Measurements on Cr1 Li1 Mo2 O8 (P-1) find an ordered moment of 2.3 μB (for Cr, low-temperature neutron diffraction). Cr1 Li1 Mo2 O8 [No. 2] was studied in hybrid DFT (HSE06), where its magnitude of the largest Cr magnetic moment within atomic spheres equals 2.41 μB.

Within DFT (r2SCAN), Ta5CrMn4 [P4/mmm] is found to have a logarithmic volume derivative of the magnetic moment of 4.70 and a bulk modulus B of 241 GPa.

Cs1 Pb1 Se4 V1 [No. 11] was studied in r2SCAN+rVV10, where its ΔHf equals -0.93 eV/atom.

Within r2SCAN with HSE06 band edges, a Ca vacancy defect (Vac_Ca) in Ca3 In1 P3 [No. 62] (site 4c at 0.27 0.25 0.29, in the growth that favours it most) (remark: further charges may be stable) is found to have a defect formation energy at mid-gap of 1.52 eV.

Within DFT (r2SCAN), Ba1 Cu1 In2 [No. 63] is found to have a width of the photon-energy range with hyperbolic dispersion of 0.00 eV and an average interband contribution to Im(ε) in the 800–2500 nm range of 22.

Within hybrid DFT (HSE06), S vacancy in CuAlTeS [Cc] is found to have a (+2/0) charge transition level above the VBM of 0.21 eV, a (+2/0) charge transition level below the CBM of 2.27 eV, a (0/−1) charge transition level above the VBM of 1.32 eV, a (0/−1) charge transition level below the CBM of 1.17 eV, a (−1/−2) charge transition level above the VBM of 1.88 eV and a (−1/−2) charge transition level below the CBM of 0.60 eV.

Cd1 I6 Sr2 [No. 12] was studied in r2SCAN+rVV10, where its cell volume per atom equals 42.4 Å³/atom.

Cu2Au8Al [C2/m] was studied in DFT (r2SCAN), where its ΔHf equals -0.09 eV/atom.

Ga [No. 2] was studied in DFT (r2SCAN), where its real part of the dielectric function at 633 nm equals -40 and its imaginary permittivity ε″ at 633 nm equals 39.

Within r2SCAN+U, Ce1 O6 Rb3 Y2 [No. 12] is found to have a ⟨V_Bader⟩(Rb) of 23.6 Å^3, a ⟨V_Bader⟩(Ce) of 18.3 Å^3, a ⟨V_Bader⟩(Y) of 13.0 Å^3 and a ⟨V_Bader⟩(O) of 16.3 Å^3.

Within r2SCAN+rVV10 shifted to the HSE06 gap, C18H10F2N2O [No. 2] is found to have a zero-frequency electronic refractive index of 1.86, an electronic dielectric constant of 3.44, a RI at 589 nm of 1.94, a static electronic birefringence of 0.399, a birefringence at 589 nm of 0.479 and an Abbe's number of 13.

Within DFT-LDA, Bi1 Ca1 N1 [No. 59] is found to have a softest optical mode frequency at q = 0 (negative if unstable) of 57.12 cm-1.

Within DFT (r2SCAN), N3 Ru1 Sr3 [No. 63] is found to have a mean Bader charge on strontium atoms of 1.41 e, a mean Bader charge on ruthenium atoms of 0.45 e and a mean Bader charge on nitrogen atoms of -1.56 e.

Within DFT-LDA, a neutral Mo vacancy defect (Vac_Mo) in C4 Mo1 W3 [No. 187] (32-atom cell, from the pure elements) (remark: doubtful: it includes the strain energy of another functional's geometry) is found to have a defect formation enthalpy ΔHf of 6.58 eV.

Within r2SCAN+rVV10, Bi1 Sb4 Sn5 [No. 139] is found to have a bulk modulus B0 of 59 GPa.

Within r2SCAN+rVV10, Sn(101)/monolayer SnS is found to have a work of separation without relaxation of 0.475 J m-2, an interfacial spacing of 3.07 Å, a WF of the contact of 4.20 eV and a sheet-induced vacuum level shift of -0.173 eV.

Ag1 Cr3 O9 [No. 20] was studied in r2SCAN+U, where its occupation n_4d per Ag atom equals 9.7, its silver 4d band centre (filled states only, Fermi level at zero) equals -2.44 eV, its occupation n_3d per Cr atom equals 3.9, its chromium 3d band centre (filled states only, Fermi level at zero) equals -5.24 eV, its occupation n_2p per O atom equals 4.6 and its oxygen 2p band centre (filled states only, Fermi level at zero) equals -4.20 eV.

Cu9 Mg2 Y1 [No. 194] was studied in DFT (r2SCAN), where its resistivity × MFP, worst axis equals 20.0 ×10⁻¹⁶ Ω m².

Ba1 Ca2 Mo1 N4 [No. 31] was studied in r2SCAN shifted to the HSE06 gap, where its zero-frequency electronic refractive index equals 2.30, its electronic dielectric constant equals 5.30, its RI at 589 nm equals 2.42, its static electronic birefringence equals 0.021, its birefringence at 589 nm equals 0.028 and its Abbe's number equals 15.

Cu2 O6 Sn1 Zn3 [No. 157] was studied in DFT (r2SCAN), where its cell volume per atom equals 12.5 Å³/atom.

Au1 Mg4 Pd2 Rh1 [No. 166] was studied in DFT (r2SCAN), where its occupation n_4d per Rh atom equals 9.0, its rhodium 4d band centre (filled states only, Fermi level at zero) equals -2.02 eV, its occupation n_4d per Pd atom equals 9.6, its palladium 4d band centre (filled states only, Fermi level at zero) equals -3.23 eV, its occupation n_5d per Au atom equals 9.8 and its gold 5d band centre (filled states only, Fermi level at zero) equals -5.42 eV.

Cu2 P1 Si1 Sr1 [No. 107] was studied in DFT (r2SCAN), where its nearest-neighbour Si–P distance equals 2.36 Å, its nearest-neighbour Cu–Si distance equals 2.40 Å and its nearest-neighbour Sr–P distance equals 3.12 Å.

Within DFT (r2SCAN), Ag2 Ga1 In1 S4 [No. 82] is found to have an ordinary refractive index of 2.540 and a refractive index for light polarized along the c axis of 2.509.

Within DFT (r2SCAN), Mg3 O8 Ta2 [No. 64] is found to have a specific heat cv at 298 K of 0.424 J/(g K).

WGe2 on H-terminated diamond(111) was studied in r2SCAN with HSE06 band edges (remark: this method failed its lab check), where its φBn equals 4.82 eV and its φBp equals 0.48 eV.

Within DFT (r2SCAN), Ni1 Pt6 Rh1 [No. 123] is found to have a μ_0M_s of 0.40 T and a spin polarization at EF of -28 %.

Ag1 Al4 Sc5 [No. 123] was studied in DFT (r2SCAN), where its interband imaginary permittivity ε″ at 0.5 eV equals 39, its interband imaginary permittivity ε″ at 0.75 eV equals 30, its interband imaginary permittivity ε″ at 1 eV equals 27, its interband imaginary permittivity ε″ at 1.25 eV equals 26, its interband imaginary permittivity ε″ at 1.5 eV equals 31 and its interband imaginary permittivity ε″ at 2 eV equals 25.

Within r2SCAN+U, Co1 Ni1 O12 P4 [No. 15] is found to have a C44 of 65.9 GPa, a C55 of 42.3 GPa, a C66 of 44.7 GPa, a C15 of 2.8 GPa, a C25 of -4.9 GPa and a C35 of 1.0 GPa.

Within DFT (r2SCAN), Na5 O6 Os1 [No. 12] is found to have a bulk/shear modulus ratio of 1.43, a longitudinal sound velocity of 5.20 km s⁻¹, a shear-wave speed cs of 3.13 km s⁻¹, an average speed of sound of 3.46 km s⁻¹, a Debye characteristic temperature of 453 K and a κ_min of 1.2 W/(m·K).

Ba1 Ca1 Se4 Sr2 [No. 65] (-0.75% biaxial strain in the (010) plane) was studied in TPSSh, where its computed band gap equals 2.67 eV.

the SiSn (9.375% Sn)–Si heterointerface on Si(001) was studied in HSE06 with spin–orbit coupling, where its conduction band offset (second layer relative to the first layer) equals 0.0290 eV, its valence band offset (first layer relative to the second layer) equals 0.401 eV, its computed bandgap of the first layer equals 0.693 eV and its computed bandgap of the second layer equals 1.12 eV.

CaSO4·2H2O [No. 15] was studied in GW (G₀W₀@r2SCAN), where its computed minimum direct energy gap equals 9.66 eV, its quasi-particle pole strength at the valence band top equals 0.81 and its Z_CBM equals 0.88.